P2 S1 Zr2 (P3̄m1)
functional: PET-MAD-S 1.6 (machine-learned potential)
average volume per atom: 19.7 Å^3/atom

Br2 Ce1 Fr2 I4 (Imm2)
functional: r2SCAN+rVV10
average volume per atom: 43.9 Å^3/atom

sodium bifluoride (NaHF₂) (I4/mcm)
functional: DFT-PBE
average volume per atom: 10.4 Å^3/atom
measured: NaHF2 (R-3m): volume 11.98 Å³/atom (diffraction)

half-Heusler lithium zinc phosphide
functional: DFT-r2SCAN
average volume per atom: 15.5 Å^3/atom
measured: volume 16.08 Å³/atom (diffraction)

Ge1 Po1 Ti1 (P4/nmm)
functional: rev-vdW-DF2
average volume per atom: 22.4 Å^3/atom

antimony triiodide (SbI₃) (Immm)
functional: rev-vdW-DF2
average volume per atom: 40.5 Å^3/atom
measured: SbI3 (R-3): volume 42.20 Å³/atom (diffraction)

C2 Nb1 Si1 (P4̄m2)
functional: DFT-r2SCAN
average volume per atom: 12.4 Å^3/atom

Li2MgPb (Fm-3m)
functional: DFT-r2SCAN
average volume per atom: 19.4 Å^3/atom
measured: volume 19.49 Å³/atom (diffraction)